LaTiOsO6 (No. 84) by DFT (r2SCAN) -> V/N 12.9 Å³/atom
α-Sn (No. 227), +0.5% (001) biaxial strain by PET-OMAD-S (machine-learned potential) -> V/N 34.9 Å³/atom; vs experiment: unstrained Sn (Fd-3m): volume = 34.19 Å³/atom (diffraction)
In2Hf4N3 (R3m) by DFT (r2SCAN) -> magnetization M 0.00 Bohr magnetons per atom
WN2 (No. 187), uniaxial strain ε = +1% along [1-100] by DFT-PBE -> static dielectric constant ε0 13.9
AlCu (No. 166) by DFT-PBEsol -> bulk modulus B0 120 GPa
Li2VO3 (No. 12) by r2SCAN+U -> magnetization M 0.00 Bohr magnetons per atom
K2PdBr6 (No. 148) by r2SCAN+rVV10 -> formation energy per atom -1.11 eV/atom
Cs2AgSbCl6 double perovskite by HSE06@PBE -> calculated electronic band gap 2.18 eV
CaTaB4 (No. 191) by DFT-PBEsol -> crystallographic density Dx 7.18 g cm⁻³, electronic DOS g(EF) 0.30 per eV per atom
K2TiS3 (No. 44) by r2SCAN+rVV10 -> V/N 24.9 Å³/atom
Li3AgF5 (No. 167) by DFT (r2SCAN) -> maximum on-site magnetic moment 0.44 Bohr magnetons, saturation magnetization 0.00 T, energy of the lowest non-ferromagnetic order relative to the ferromagnetic state -31.3 meV per magnetic atom
CsTaS3 (Cmc21) by DFT-PBE -> calculated smallest valence-to-conduction band separation at the same k-point 0.61 eV